Calculated properties

When C₈H₂₀Br₂CoO₆ in P-1 is calculated with r2SCAN+rVV10, the elastic tensor component C45 is 1.3 GPa, the elastic tensor component C46 is 0.7 GPa and the elastic tensor component C56 is -1.8 GPa.
We ran r2SCAN with HSE06 band edges on La on Ca's site in Ca2ThSi8O20 in I422 (in the growth that favours it most) (remark: further charges may be stable) and found that its formation energy for EF in the middle of the band gap is -0.62 eV.
When Cu₃GaAl₁₀O₁₈ in C2/m is calculated with DFT-r2SCAN, the ε_elec from r2SCAN is 3.83.
We ran r2SCAN+rVV10 on La4PtTe3 in Cmmm and found that its 400–700 nm absorption cross section per volume of a sphere in water in the small-particle limit is 10 μm²/μm³ and its 700–1350 nm absorption cross section per volume of a sphere in water in the small-particle limit is 14 μm²/μm³.
We ran r2SCAN+rVV10 on Rb2Tl2SnCl6 in C2/m and found that its effective mass of holes in the [101] direction is 0.78 m_0, its b-axis hole effective mass is 9.6 m_0 and its mh* at 7° from [10−1] is 34 m_0.
We ran GW (G₀W₀@r2SCAN) on Ba₃As₂Sb in P-62m and found that its theoretical VBM–CBM gap is 1.09 eV.
As measured, BaLu2Se4 (Pnma) has a volume of 27.54 Å³/atom (293 K, diffraction). When BaLu₂Se₄ in Pnma is calculated with DFT-r2SCAN, the mean atomic volume is 28.0 Å3/atom.
We ran DFT-r2SCAN on Ni₂RuInC in P4/mmm and found that its unscreened Drude plasma frequency ħω_p is 3.50 eV, its smallest eigenvalue of the unscreened plasma frequency tensor is 3.13 eV, its position of the lowest plasmon resonance is 15.30 eV, its solar absorptance αs (opaque) is 50 %, its daylight transmittance of a 10 nm film is 31 % and its spectral width of the hyperbolic regime is 0.00 eV.
We ran DFT-r2SCAN on LaAu₃Ga₄ in P4/mmm and found that its shear modulus μ is 23.3 GPa, its tensile modulus is 64.8 GPa, its Poisson's ratio is 0.39, its crystal density is 10.4 g/cm³, its bulk modulus is 95.8 GPa and its elastic anisotropy (universal index) is 0.60.
When C14H16Cl2N4O4 in C2/c is calculated with r2SCAN+rVV10 shifted to the HSE06 gap, the direct absorption edge (α = 1 μm⁻¹) is 4.06 eV, the theoretical absorption onset relative to the band gap is 0.06 eV, the direct absorption edge (α = 10 μm⁻¹) is 4.11 eV, the coefficient of direct absorption for 589 nm light is 0.00 per μm and the ideal solar cell efficiency for a 0.5 μm thick absorber with direct absorption only is 0.0 %.
We ran DFT-r2SCAN on alpha-Dy₂S₃ and found that its elastic tensor component C11 is 114 GPa, its elastic tensor component C12 is 59.5 GPa, its elastic tensor component C13 is 70.6 GPa, its elastic tensor component C22 is 171 GPa, its elastic tensor component C23 is 56.3 GPa and its elastic tensor component C33 is 133 GPa.
We ran PET-OMat-S+D3(BJ) (machine-learned potential) on an atomically thin sheet of VTe₂H in R3m (1-layer-thick film) and found that its energy of cleavage is 0.61 J m⁻².
When a-(In₂O₃)₀.₄₈₈(SiO₂)₀.₄(Ga₂O₃)₀.₁₁₂ is calculated with r2SCAN+rVV10 (remark: a learned potential made the glass), the mass per unit volume is 5.577 g/cm³, the tensile modulus is 92.311 GPa, the mean cation coordination number is 5.070, the bond length (mean) is 2.016 Å and the energy of formation is -2.143 eV atom⁻¹.
We ran r2SCAN+SOC on C₁₀H₁₃N₂O₇Re in P-1 and found that its energy separation of the spin-split valence bands is 0.00 meV, its valence-band spin-splitting coefficient α is 0.00 eV Å, its spin-splitting energy ΔE (CB) is 0.00 meV and its spin-splitting strength α in the conduction band is 0.00 eV Å.
When ZrF₄ in P4₂/m is calculated with DFT-r2SCAN, the Vzz at the Zr nucleus is -4.23 ×10²¹ V/m², the Zr quadrupolar asymmetry parameter ηQ is 0.80, the size of the Zr NMR quadrupolar coupling CQ is 18.0 MHz and the highest Zr NQR frequency is 4.92 MHz.
When Si₃Cl₈ in F-43c is calculated with r2SCAN+rVV10, the B/G is 1.54, the longitudinal elastic wave velocity (vl) is 2.87 km s⁻¹, the shear-wave speed cs is 1.69 km s⁻¹, the mean sound velocity vm is 1.87 km s⁻¹, the Debye temperature TD is 184 K and the κL,min is 0.38 W/m-K.
We ran DFT-r2SCAN on RbHIF₇ in P-1 and found that its convex hull distance ΔE_hull is 0.0 meV atom⁻¹, its cohesive energy per atom is 3.06 eV atom⁻¹, its crystal density is 3.85 g/cm³ and its spin-orbit-corrected formation energy per atom is -2.002 eV atom⁻¹.
We ran r2SCAN+rVV10 on RbSrInBr₆ in P-31c and found that its in-plane (ab) electron effective mass is 0.86 m_0 and its electron mass parallel to the c-axis is 1.1 m_0.
When Mo₂C in Pbcn is calculated with DFT-r2SCAN, the ħω_max is 86 meV.
When Ba₃Ho₂WO₉ in P-3m1 is calculated with DFT-r2SCAN, the electron density-of-states effective mass is 1.8 m_0, the effective conduction band density of states (300 K) is 5.9e+19 per cm³, the energy of the next conduction band above the lowest one is 0.10 eV, the effective mass (holes) is 2.2 m_0, the m*_DOS,h is 2.5 m_0 and the valence band effective density of states Nv at room temperature is 1e+20 per cm³.
We ran r2SCAN+rVV10 on RaMg₂Bi₂ in P-3m1 and found that its convex hull distance ΔE_hull is 0.0 meV atom⁻¹, its cohesive energy per atom is 2.82 eV atom⁻¹, its crystal density is 6.54 g/cm³ and its spin-orbit-corrected formation energy per atom is -0.717 eV atom⁻¹.
We ran DFT-r2SCAN on ThCoGe in Cmcm and found that its unscreened Drude plasma frequency ħω_p is 2.79 eV, its smallest eigenvalue of the unscreened plasma frequency tensor is 2.61 eV, its position of the lowest plasmon resonance is 15.43 eV, its solar absorptance αs (opaque) is 45 %, its daylight transmittance of a 10 nm film is 31 % and its spectral width of the hyperbolic regime is 0.00 eV.
When the (107) surface of TiW2MnFe5Al3 in I-4m2 (no spin) is calculated with DFT-r2SCAN (remark: may be polar), the γ_surf is 3.70 J m⁻².
We ran DFT-r2SCAN on Ti₃TaC in C2/m and found that its elastic tensor component C44 is 95.2 GPa, its elastic tensor component C55 is 49.6 GPa, its elastic tensor component C66 is 87.9 GPa, its elastic tensor component C15 is -31.1 GPa, its elastic tensor component C25 is -12.9 GPa and its elastic tensor component C35 is 40.8 GPa.
When Rb₂PtTeSe in Imm2 is calculated with r2SCAN+rVV10, the formation enthalpy is -0.98 eV atom⁻¹.
When AuAg₃ in Pmm2 is calculated with DFT-HSE06 (remark: doubtful: it includes the strain energy of another functional's geometry), the formation enthalpy is -0.02 eV atom⁻¹.
We ran DFT-r2SCAN on TbS in Fm-3m and found that its electronic density of states at the Fermi level N(EF) is 0.42 per eV per atom.
When ZrReSe3Te in P3m1 (at 4 GPa) is calculated with LDA+SOC, the DOS within ~0.2 eV of EF is 0.690 states/eV per atom.
We ran DFT-r2SCAN on HfTiCSe in P6₃mc (remark: metallic, and in good metals electrons carry most of the heat) and found that its B/G is 1.39, its longitudinal elastic wave velocity (vl) is 6.03 km s⁻¹, its shear-wave speed cs is 3.65 km s⁻¹, its mean sound velocity vm is 4.04 km s⁻¹, its Debye temperature TD is 491 K and its κL,min is 1.2 W/m-K.
We ran DFT-r2SCAN on RuReO₄ in Pnc2 and found that its maximum local magnetic moment is 0.31 Bohr magnetons, its volume magnetization μ0M is 0.00 T, its absolute DOS spin polarization at EF is 0.00 % and its energy of the lowest non-ferromagnetic order relative to the ferromagnetic state is -23 meV per magnetic atom.
We ran r2SCAN+rVV10 on W₃Te₂Se₄ in P3m1 and found that its mean atomic volume is 22.4 Å3/atom.
When Hf4ZrC4 in I4/m is calculated with DFT-r2SCAN, the theoretical VBM–CBM gap is 0.00 eV.